Formula  Symmetry  Case  Functional  V0 (LDA) [A^3/atom]  Energy of formation ΔEf (DFT-LDA) [eV per atom]  expt.
TiRhAs  Pnma, orthorhombic  compare: structure  LDA  14.33  -0.953  volume 14.88 Å³/atom (diffraction)